Computed values

Compound  Symmetry  Case  Theory  Remark  Result  experiment
bcc columbium  -  -0.8% biaxial strain parallel to (110)  GFN1-xTB (tight binding)  -  strain energy per atom 0.676 meV per atom; average in-plane normal stress (+ tensile, − compressive) -1.289 GPa  -
ScMgNiIr  F-43m  -  r2SCAN  -  Sc magnetic moment -0.07 μB; Ni magnetic moment 0.38 μB; Ir magnetic moment 0.08 μB  -
tetragonal Y₅PdIn₄  P4/mmm, tetragonal  -  r2SCAN  -  mean Y Bader volume 17.9 Å^3; mean Pd Bader volume 28.3 Å^3; mean In Bader volume 34.2 Å^3  -
Ni12SnB5  Immm  -  r2SCAN  -  reflectivity for light of wavelength 450 nm 53 %; reflectivity for light of wavelength 550 nm 58 %; reflectivity for light of wavelength 633 nm 61 %; reflectivity for light of wavelength 650 nm 61 %  -
monoclinic ordered FeSe₁.₅S₀.₅(001) slab  Pm, monoclinic  top layer S, then Fe, from the bulk band edges  r2SCAN  -  E_vac − E_CBM 4.26 eV  -
monoclinic ZrCu₃Ga  P2₁/m, monoclinic  -  r2SCAN  -  heat of formation -0.22 eV/atom  -
tetragonal tantalum(III) nitride  I4₁md, tetragonal  free holes  r2SCAN with spin–orbit coupling  The undoped crystal's own electrons and holes change the coefficient by 10 μV/K or more up to 10¹⁸ per cm³ at 600 K and up to 10¹⁹ at 900 K, and the second set's often at heavier doping and lower temperature too. Those values hang on the gap, and on giving electrons and holes the same relaxation time. r2SCAN usually makes a gap too narrow. HSE06 gives these bands a gap of 0.75 eV  S (600 K, doping 1e+18 cm⁻³) 399 μV K⁻¹; S (600 K, doping 1e+19 cm⁻³) 238 μV K⁻¹; S (600 K, doping 1e+20 cm⁻³) 103 μV K⁻¹  -
rhombohedral LiLa₂FeO₆  R3̄, rhombohedral  +1.5% strain along [0001], no Poisson relaxation  PBEsol+DMFT  not the ground state  highest long-lived on-site d-electron moment in the paramagnetic (PM) phase 2.830 μB; largest instantaneous d-shell moment m_inst 3.097 μB  -
tetragonal Rb₂GaF₅  P4/mmm, tetragonal  -  r2SCAN  -  electric field gradient Vzz at Rb 3.91 ×10²¹ V/m²; rubidium electric field gradient (EFG) asymmetry parameter 0.03; unsigned quadrupole coupling constant (QCC) of Rb 12.6 MHz; highest zero-field quadrupole resonance frequency of the Rb nuclei 6.31 MHz; electric field gradient Vzz at Ga 8.35 ×10²¹ V/m²; gallium electric field gradient (EFG) asymmetry parameter 0.00  -
orthorhombic CuCoHfS₄  Imma, orthorhombic  -  r2SCAN  has imaginary modes  min. phonon freq. (imag. as negative) -27 cm-1; max. phonon frequency 413 cm-1  -
Ag10AlCd  C2/m  -0.75% biaxial strain in the (010) plane  PET-OMAD-S (machine-learned potential)  -  average volume per atom 16.6 Å³/atom  -
tetragonal Ta₄FeP  P4/mcc, tetragonal  +2.4% biaxial (001) strain at constant perpendicular cell length  r2SCAN  -  density of states N(E) averaged over approximately EF ± 0.4 eV 0.766 states/eV per atom; strain energy per atom 29.36 meV per atom; average in-plane normal stress (+ tensile, − compressive) 11.89 GPa  -
hexagonal Os₂B₃  P6₃/mmc, hexagonal  -  r2SCAN  -  electronic density of states at the Fermi level N(EF) 0.16 per eV per atom  -
orthorhombic SrIn₂Se₂S₂  Cccm, orthorhombic  -  r2SCAN+rVV10  -  Sr a-axis RMS displacement at 298 K 0.130 Å; √⟨u_b²⟩ of Sr at 298 K 0.110 Å; rms thermal displacement of Sr atoms parallel to c at 298 K 0.114 Å; In a-axis RMS displacement at 298 K 0.089 Å; √⟨u_b²⟩ of In at 298 K 0.129 Å; rms thermal displacement of In atoms parallel to c at 298 K 0.126 Å  -
monoclinic TbBrCl₂  C2/m, monoclinic  -  HSE06  4f levels left out  calculated smallest valence-to-conduction band separation at the same k-point 5.54 eV  -
tetragonal BeCN₂  I4̄2d, tetragonal  lithium at the beryllium position  HSE06  -  (0/-) charge transition level above the VBM 0.68 eV; (0/-) charge transition level below the CBM 5.12 eV  -
Zr2Au  I4/mmm  -  r2SCAN  -  ωp 3.66 eV; root mean square (RMS) electron velocity on the Fermi surface 5.17 ×10⁵ m/s; resistivity–mean free path product (ρλ) 20.3 ×10⁻¹⁶ Ω m²; ωp,min 3.55 eV; maximum plasma energy ħω_p 3.72 eV; best-axis ρλ 19.6 ×10⁻¹⁶ Ω m²  -
tetragonal AgHg₂InS₄  I4̄2m, tetragonal  -  G0W0 with spin-orbit coupling  -  calculated VBM–CBM gap 0.65 eV  -
MnTi2S4  C2/m  -  r2SCAN  -  shear modulus 47.0 GPa; E-modulus 115 GPa; Poisson's ratio 0.23; ρ 3.73 g cm⁻³; incompressibility K 69.7 GPa; elastic anisotropy index Aᵁ 0.22  -
tetragonal BeCdGe₂P₄  I4̄, tetragonal  lithium at the cadmium position  r2SCAN with HSE06 band edges  -  (0/-) charge transition level above the VBM 0.04 eV; (0/-) charge transition level below the CBM 1.68 eV  -
Ba2SrSb2  P-3m1  -  r2SCAN+rVV10  -  bulk modulus K 30 GPa  -
monoclinic Ca₂AlNbO₆  C2/m, monoclinic  -  r2SCAN shifted to the HSE06 gap  -  refractive index in the long-wavelength limit 2.04; clamped-ion dielectric permittivity ε(∞) 4.14; refractive index n (λ = 589 nm) 2.08; birefringence in the long-wavelength limit 0.019; Δn at 589 nm 0.019; Abbe coefficient 30  -
monoclinic calcium monoaluminate  P2₁/m, monoclinic  free holes  HSE06 with spin–orbit coupling  -  maximum power factor divided by relaxation time at 300 K 8.8 ×10¹⁰ W/(m K² s); maximum power factor divided by relaxation time at 600 K 17 ×10¹⁰ W/(m K² s); maximum power factor divided by relaxation time at 900 K 31 ×10¹⁰ W/(m K² s)  -
cubic Mn₂CoIn  F4̄3m, cubic  +1.2% biaxial strain parallel to (001)  SOGGA  doubtful  net magnetic moment μ 0.47 μB per atom  unstrained Mn2CoIn (F-43m): saturation moment per atom 0.475 μB (polycrystal, 5 K, SQUID)
orthorhombic RuAuCu₄  Pmmm, orthorhombic  -  PET-OMat-S (machine-learned potential)  -  average volume per atom 13.3 Å³/atom  -
trigonal Sr₆N₃Br₂Cl  P3̄m1, trigonal  -  r2SCAN  -  ab-plane effective electron mass 0.55 m_e; electron effective mass along c 0.61 m_e  -
tetragonal La₂NTe  P4/nmm, tetragonal  -  r2SCAN+rVV10  -  shear modulus 29.0 GPa; E-modulus 75.7 GPa; Poisson's ratio 0.30; ρ 6.61 g cm⁻³; incompressibility K 63.8 GPa; elastic anisotropy index Aᵁ 2.2  -
monoclinic KYCrCl₆  C2/c, monoclinic  -  r2SCAN+U+rVV10  -  Cl 3p-band center vs. VBM (occupied states) -3.66 eV  -
monoclinic BaGa₂Cl₈  P2/c, monoclinic  -  r2SCAN+rVV10  -  in-plane me* 0.54 m_e; electron effective mass mn* (density of states) 0.68 m_e; effective density of states for electrons at T = 300 K 1.4e+19 cm⁻³; energy offset of the second conduction band from the first 0.37 eV; hole effective mass 6.6 m_e; hole eff. mass (in-plane) 5.1 m_e  -
BaSi6 on CdZnTe2(001)  -  -  r2SCAN with HSE06 band edges  this method failed its lab check  n-type SBH -0.10 eV; p-type SBH 1.58 eV  -
Y3ScO6  R-3  +2% uniaxial strain along [11-20], other dimensions held  r2SCAN  -  lowest optical-branch frequency at the BZ center (negative for an imaginary mode) 106.4 cm-1; direction-averaged optical dielectric constant 3.851; direction-averaged n(0) 1.962  -
rhombohedral Nd₆OsO₁₂(0001) slab  R3̄, rhombohedral  -  r2SCAN  4f levels left out  semilocal electron affinity χ = E_vac − EC 4.35 eV; surface ionisation energy I at the semilocal level 4.62 eV  -